Simulation summary

We ran r2SCAN on a neutral lead-site vacancy (V_Pb) in cubic PbTm3C (Pm-3m, no. 221) (μ_Pb at the Pb-rich limit) and found that its formation energy before geometry optimization is 4.43 eV.
When orthorhombic Mg5ScLa6 (Cmmm, no. 65) is calculated with r2SCAN, the reflectance at 450 nm is 59 %, the reflectance at 550 nm is 57 %, the reflectance at 633 nm is 61 % and the reflectance at 650 nm is 61 %.
When tetragonal Sn2Ru2La (I4/mmm, no. 139) is calculated with r2SCAN, the ⟨ε_2^inter⟩ (800–2500 nm) is 20.
When rhombohedral PdLa3O6 (R-3, no. 148) is calculated with r2SCAN, the conduction-band density-of-states effective mass is 21 mₑ, the CB effective density of states at 300 K is 2.5e+21 cm^-3, the gap to the next-higher conduction band in the same spin channel is 0.00 eV, the m_dh* is 30 mₑ, the effective density of states in the valence band at 300 K is 4e+21 cm^-3 and the splitting between the top valence band and the next same-spin band is 0.00 eV.
When tetragonal CdRbPO4 (I-4, no. 82) is calculated with r²SCAN0, the calculated direct band gap is 6.220 eV.
We ran r2SCAN on rhombohedral ordered Ba0.25Sr0.75Mg2 (R3m, no. 160) and found that its electronic DOS at the Fermi energy is 0.82 per eV per atom.
When monoclinic TaHfCa2As4 (P2/m, no. 10) is calculated with r2SCAN, the electronic DOS at the Fermi energy is 0.30 per eV per atom.
When Ba5NbN5 (Pbcm) is calculated with HSE06, the calculated bandgap energy is 1.92 eV.
We ran LDA on a two-dimensional (2D) nanosheet of monoclinic TiHf2Te6 (C2/m, no. 12) (1-layer) and found that its work function Φ is 5.09 eV.
When triclinic PbNa2P2O7 (P-1, no. 2) is calculated with r2SCAN, the ΔE_f is -2.30 eV per atom.
When MgAl2O4 spinel (Fd-3m) is calculated with PBEsol (remark: the highest of several), the LO phonon frequency at Γ is 827 1/cm.
When orthorhombic IrSrO3 (Cmmm, no. 65) is calculated with r2SCAN, the crystal density is 8.87 g/cc, the cohesive energy per atom is 5.25 eV per atom and the total DOS at the Fermi energy is 0.35 per eV per atom.
When rhombohedral Al4CuAg2 (R3m, no. 160) (-3% (0001) biaxial strain, out-of-plane dimension fixed) is calculated with TASK (remark: doubtful), the density of states within about 0.2 eV of the Fermi energy is 0.240 states/eV per atom.
When orthorhombic Au2CuSc (Pmmn, no. 59) is calculated with r2SCAN, the free-carrier plasma frequency is 5.41 eV, the √⟨v_F²⟩ is 6.62 ×10⁵ m/s, the ρλ is 11.9 ×10⁻¹⁶ Ω m², the minimum plasma frequency is 4.45 eV, the ω_p,max is 5.91 eV and the ρ × λ (best axis) is 10.2 ×10⁻¹⁶ Ω m².
We ran r²SCAN shifted to the HSE06 gap + spin-orbit coupling on rhombohedral tungsten ditelluride (R3m, no. 160) and found that its long-wavelength limit of the optical refractive index n_∞ is 3.79, its ion-clamped dielectric constant is 14.3, its real part of the complex refractive index at 589 nm is 4.31, its optical anisotropy Δn in the long-wavelength limit is 0.820, its Δn(589 nm) is 0.779 and its direct-transition absorption onset at α = 1 × 10⁴ cm⁻¹ is 1.14 eV.
When rhombohedral PtTlF6 (R-3, no. 148) is calculated with r2SCAN, the conduction-band effective mass parallel to the ab plane is 9.8 mₑ and the electron m* (∥ c) is 15 mₑ.
We ran r2SCAN on CuAgSb (F-43m) and found that its Cu-3d N(E_F) per eV per Cu atom is 0.11, its Ag-4d N(E_F) per eV per Ag atom is 0.084, its Sb-5s N(E_F) per eV per Sb atom is 0.024 and its Sb-5p N(E_F) per eV per Sb atom is 0.63.
When the orthorhombic Rh3Mg2Si(010) surface (Cmmm, no. 65) (thickness t = 12.7 Å) is calculated with optB88-vdW (remark: doubtful: it includes the strain energy of another functional's geometry), the surface energy per unit area is 1.81 J m-2.
When monoclinic Bi2Ba5P (C2/c, no. 15) is calculated with r²SCAN+rVV10, the volume is 43.7 Å³ per atom.
When MnFe6Co2 (C2/m) is calculated with r2SCAN, the Mn 3d electron count per atom (filled states) is 5.8, the Mn 3d-band center vs. E_F (occupied states) is -1.98 eV, the Fe 3d electron count per atom (filled states) is 6.8, the Fe 3d-band center vs. E_F (occupied states) is -2.46 eV, the Co 3d electron count per atom (filled states) is 7.8 and the Co 3d-band center vs. E_F (occupied states) is -2.53 eV.
When orthorhombic NdPS (Pnma, no. 62) is calculated with r2SCAN, the principal EFG component V_zz at the P site is -11.1 ×10²¹ V/m² and the P quadrupolar asymmetry parameter η_Q is 0.66.
We ran r²SCAN+rVV10 on cubic UCsS3 (Pm-3m, no. 221) and found that its energy above the convex hull is 0.0 meV per atom, its cohesive energy per atom is 4.87 eV per atom and its crystal density is 5.45 g/cc.
When OsIrSiP7 (P1) is calculated with DD-r²SCANH with spin-orbit coupling, the calculated bandgap energy is 1.77 eV.
We ran r²SCAN+rVV10 on a Zr(0001)/SrSn2As2(0001) stack and found that its work of separation (WoS) is 1.54 J m-2, its shortest film–substrate distance is 2.73 Å and its Φ(Zr) − Φ(SrSn2As2) is 0.61 eV.
When tetragonal Al2CuCo (I4/mmm, no. 139) (under uniaxial strain of +1% in the [110] direction) is calculated with r2SCAN, the calculated bandgap energy is 0.00 eV.
We ran BEEF-vdW on tetradymite (Te2Bi2S) (R-3m, no. 166) and found that its calculated bandgap energy is 0.58 eV. In experiments on it, the band gap is 0.22 eV (polycrystal, from the Seebeck coefficient against temperature).
When orthorhombic Zn5PtLa6 (Cmmm, no. 65) is calculated with r2SCAN, the free-carrier plasma energy without interband screening is 3.22 eV, the lowest principal unscreened plasma frequency is 3.15 eV, the lowest plasmon excitation energy is 11.75 eV, the −ε_1/ε_2 at 633 nm is 0.20, the α_s (opaque sample) is 37 % and the visible light transmission (VLT) through a 10 nm film is 22 %.
When KZr2(AsO4)3 (R-3c) is calculated with r2SCAN, the energy above the convex hull is 0.0 meV per atom, the cohesive energy per atom is 5.34 eV per atom and the crystal density is 3.59 g/cc.
When cubic Mg3Te2Cl2 (I213, no. 199) is calculated with PET-MAD-S 1.6 (machine-learned potential), the K_0 is 35 GPa.
When hexagonal ZnPdZr (P-62m, no. 189) is calculated with r2SCAN, the Zn quadrupolar coupling constant C_Q (absolute value) is 3.66 MHz and the max. NQR freq. (Zn) is 0.969 MHz.
We ran r2SCAN on orthorhombic Sn5Ir3Ca2 (Cmc21, no. 36) and found that its volume is 21.3 Å³ per atom.
We ran r²SCAN+rVV10 on Sr2InSnN (P21/m) and found that its free-carrier plasma frequency is 0.51 eV, its √⟨v_F²⟩ is 2.61 ×10⁵ m/s, its ρλ is 592 ×10⁻¹⁶ Ω m², its minimum plasma frequency is 0.24 eV, its ω_p,max is 0.78 eV and its ρ × λ (best axis) is 308 ×10⁻¹⁶ Ω m².